Computed values

## ordered In$_{0.25}$Sc$_{0.75}$N [R3m, no. 160]
PBEsol results
bulk modulus: 146 GPa

## non-crystalline (SnO$_2$)$_{0.876}$(Al$_2$O$_3$)$_{0.124}$
r²SCAN with HSE06's shift results
remark: a learned potential made the glass
theoretical Tauc gap: 2.475 eV
refractive index at 633 nm: 2.004

## MnNb$_2$Ta [Immm, no. 71]
HSE06 results
lowest optical phonon at the zone centre (negative if imaginary): 135.2 cm⁻¹

## ZnCu$_2$SiSe$_4$ [I$\bar{4}$2m, no. 121], at 600 K
r²SCAN results
median free path (heat carriers): 75 nm
median speed (heat carriers): 2.4 km/s
median lifetime (heat carriers): 22 ps

## PtSr$_3$Ba [Pmn2$_1$, no. 31]
r²SCAN+rVV10 results
mean Bader charge (Ba): 0.71 e
mean Bader charge (Sr): 0.64 e
mean Bader charge (Pt): -2.61 e

## SrSi$_7$N$_{10}$ [Pc, no. 7]
r²SCAN+rVV10 results
volume: 11.7 Å³ per atom

## SrIn2N2 [P63/mmc], at 300 K
r²SCAN results
lattice thermal conductivity: 15 W/(m K)
isotopically pure lattice thermal conductivity: 15 W/(m K)
lattice thermal conductivity in 100 nm grains: 8.8 W/(m K)
lattice thermal diffusivity: 7.3 mm²/s
isochoric heat capacity: 2.03 MJ/(m³ K)
heat capacity weighted anharmonic linewidth percent of frequency: 1.7

## AgCuBa$_2$N [P2$_1$/m, no. 11]
r²SCAN+rVV10 results
reflectance (450 nm): 36 %
reflectance (550 nm): 42 %
reflectance (633 nm): 41 %
reflectance (650 nm): 41 %

## Rh$_2$Mo [Pnma, no. 62]
r²SCAN results
resistivity at 300 K of a square wire 8 nm wide in r2SCAN, with any correction for spin-orbit coupling: 31.0 μΩ cm
Drude lifetime of the electrons at 300 K in r2SCAN, with any correction for spin-orbit coupling: 13.3 fs
phonon-limited resistivity at 77 K by Ziman's formula in r2SCAN, with any correction for spin-orbit coupling: 2.79 μΩ cm
plasma energy in r2SCAN, with any correction for spin-orbit coupling: 3.99 eV
rise of the phonon-limited resistivity with temperature at 300 K in r2SCAN, with any correction for spin-orbit coupling: 0.375 % per K
ratio of the highest to the lowest resistivity by direction: 1.64

## ZrVSi2O7 [C2]
r²SCAN+U results
isochoric specific heat at 298 K: 0.592 J/(g K)

## CaBi2Cu2O4Se2 [I4/mmm]
r²SCAN+rVV10 results
interband ε2 (3 eV): 1.0
interband ε2 (5 eV): 5.9

## Pd$_9$Zr$_2$La [P4/mmm, no. 123]
r²SCAN results
resistivity rise at 300 K: 0.36 % per K
resistivity at 77 K: 1.1 μΩ cm
resistivity of 8nm wire along best of three axes at 300 K: 14 μΩ cm
current weighted mean free path at 300 K: 55 nm
Drude lifetime at 300 K: 66 fs
electronic thermal conductivity by Wiedemann Franz at 300 K: 110 W/(m K)

## Zn$_3$Pd$_2$Si [Fd$\bar{3}$m, no. 227]
r²SCAN results
bulk modulus: 138 GPa

## D019 SnTi$_3$
PBEsol results
lowest optical phonon at the zone centre (negative if imaginary): 79.65 cm⁻¹

## SrFeF4 [I4/mcm]
r²SCAN+U results
Neel temperature: 1.2 K
mean field temperature: 1.5 K
Curie Weiss temperature: -1.8 K
magnon bandwidth: 0.21 meV
fastest magnon speed: 0.13 km/s
slowest magnon speed: 0.08 km/s

## dry ice (CO$_2$), at 8 GPa
r²SCAN+D3(BJ) results
remark: doubtful
hole mass (harmonic mean over directions): 2.844 m_e

## Co$_3$Fe$_4$ [I4/mmm, no. 139]
r²SCAN results
mean Bader charge (Fe): 0.20 e
mean Bader charge (Co): -0.26 e

## ScAlO3 perovskite [Pnma]
HSE06, without spin-orbit coupling results
theoretical band gap in the photodiode: 6.57 eV

## CsPdAlF6 [Pnma], at 300 K
r²SCAN results
median speed (heat carriers along the worst direction): 1.4 km/s
median lifetime (heat carriers along the worst direction): 1.7 ps

## SrSi$_6$N$_8$ [Imm2, no. 44]
r²SCAN results
remark: without LO-TO splitting
highest zone-center phonon: 1118 cm⁻¹

## MgFeF4 [P-1]
r²SCAN+U results
formation energy: -3.12 eV per atom

## delafossite ScCuO2 [R-3m], +1.5% biaxial strain in the (0001) plane
QSGW results
theoretical smallest direct gap: 4.881 eV
experimental value: unstrained ScCuO2 (3-layer polytype, R-3m): optical gap = 3.88 eV (powder, UV-vis absorption spectra)

## melilite-type CoBa$_2$Si$_2$O$_7$
r²SCAN+U results
largest longitudinal piezoelectric strain coefficient: 0.282 pC/N
largest longitudinal piezoelectric stress coefficient: 0.02 C/m²
largest transverse coefficient e31,f of a clamped film: 0.09 C/m²
hydrostatic piezoelectric coefficient: 0.0 pC/N
largest piezoelectric shear coefficient: 1.8 pC/N

## molybdite (MoO$_3$), Li$_{i}$ center
HSE06 results
remark: further charges may be stable
emission width at 300 K (hole capture at charge 0): 0.61 eV